Simulation summary

Calculations on HfPdCuAl in F-43m, cubic with r2SCAN yield an absorption of a small sphere in water (400 to 700 nm) of 18 μm²/μm³ and an absorption of a small sphere in water (700 to 1350 nm) of 5.1 μm²/μm³. With r²SCAN+U, we obtain for SrV2O5 in Pmmn, orthorhombic (at 300 K) a cubic forces at classical thermal displacements percent of harmonic of 16, a four phonon percent of heat carrying phonons scattering of 5 and a tunnelling percent of conductivity of 4. With r2SCAN, we obtain for Cu2Au7Ga2 in C2/m, monoclinic a field gradient Vzz (Cu) of 1.92 ×10²¹ V/m², a field gradient's asymmetry (Cu) of 0.74, a quadrupole coupling size (Cu) of 10.2 MHz, a highest NQR line (Cu) of 5.55 MHz, a field gradient Vzz (Ga) of 3.72 ×10²¹ V/m² and a field gradient's asymmetry (Ga) of 0.95. With r2SCAN, we obtain for ZrNbGeC in P-3m1, trigonal an absorption of a small sphere in water (400 to 700 nm) of 13 μm²/μm³ and an absorption of a small sphere in water (700 to 1350 nm) of 6.0 μm²/μm³. With r2SCAN, we obtain for Hf3GeO8 in P-43m, cubic a formation energy of -3.30 eV per atom. With r²SCAN+rVV10, we obtain for a-Al0.7Hf0.13Si0.09La0.08O1.45N0.11 (remark: a learned potential made the glass) a density of 4.41 g/cm³. Calculations on MgMn6Sn6 in P6/mmm, hexagonal with r2SCAN yield a magnetic moment of 0.00 μB per atom. Calculations on MoSnS2Se2 in R3m, rhombohedral (at 3 GPa) with r²SCAN+D3(BJ) yield a lattice constant a of 3.425 Å, a lattice constant c of 35.75 Å, a density of 5.992 g/cm³, a mean distance to the nearest neighbour of 2.532 Å and a mean distance from the Mo site to its 6 nearest neighbours of 2.506 Å. Calculations on crystalline Hf3MoN4 on an a-Al2O3 substrate, with 7 interfacial O atoms per nm² with r2SCAN (remark: a learned potential made the glass; this method failed its lab check) yield an effective work function of 5.427 eV. Calculations on Cs2SrCo3F12 in C2/m, monoclinic with r²SCAN+U yield a Curie Weiss temperature of -176 K. With r2SCAN, we obtain for RbZn3F9 in P6/mmm, hexagonal a nearest neighbours (Zn–F) of 1.92 Å and a nearest neighbours (Rb–F) of 3.21 Å. Calculations on Zr3Fe8Al in R3m, rhombohedral with r2SCAN yield a bulk modulus of 141 GPa. Calculations on the HgCdO2(100)/ScAlN2(010) [wurtzite (10-10)] interface with r²SCAN+rVV10 yield a work of separation of 1.86 J/m², a shortest distance across of 2.09 Å and an interface dipole of 0.933 eV. With r2SCAN, we obtain for La4Cu3MoO12 in P2_1/m, monoclinic a volume of 14.9 Å³ per atom. Measurements on La4Cu3MoO12 (Pm) find a volume of 14.90 Å³/atom (153 K, diffraction). Calculations on BaAgCrTe3 in P2_1/m, monoclinic with HSE06 yield a calculated least direct gap of 0.61 eV. With SevenNet-l3i5+D3(BJ) (machine-learned potential), we obtain for Hf3SiO8 in I-42m, tetragonal a volume of 10.5 Å³ per atom. With r2SCAN, we obtain for Zn7Ta8VO28 in P1, triclinic a shear modulus of 53 GPa and a Young's modulus of 139 GPa. With r²SCAN+rVV10, we obtain for Tl2SbF5 in Cmcm, orthorhombic an energy above hull of 0.0 meV/atom, a cohesive energy of 3.76 eV/atom, a density of 7.26 g/cm³ and a formation energy with spin-orbit coupling of -2.210 eV/atom. Calculations on CrRuAs2 in Pmn2_1, orthorhombic with r²SCAN + SOC yield an orbital moments (spins along c, Ru) of 0.003 μB. Calculations on BiSb3 in R-3m, rhombohedral with r2SCAN yield a volume of 33.3 Å³ per atom. With a dielectric-dependent hybrid + SOC, we obtain for β-Al1.25Ga0.75O3/β-AlIn0.25Ga0.75O3 on β-Ga2O3(010) (remark: this method failed a lab check: barrier for holes) a hole barrier from the first layer into the second of 0.021 eV. Calculations on Ni6AlSe2 in I4mm, tetragonal (on the lattice of Ni6AlTe2) with PBEsol+DMFT yield a largest lasting moment of a d shell in the paramagnet of 0.468 μB, a largest instantaneous moment of a d shell of 1.028 μB and a mass enhancement of the quasiparticles of 1.955. With r2SCAN, we obtain for KInAl2Te4 in I422 a volume of 31.8 Å³ per atom. With r2SCAN, we obtain for ZnTa2O6 in Pbcn, orthorhombic a thermal pressure at 300 K (a) of 3.3 MPa/K, a thermal pressure at 300 K (b) of 2.9 MPa/K and a thermal pressure at 300 K (c) of 3.8 MPa/K.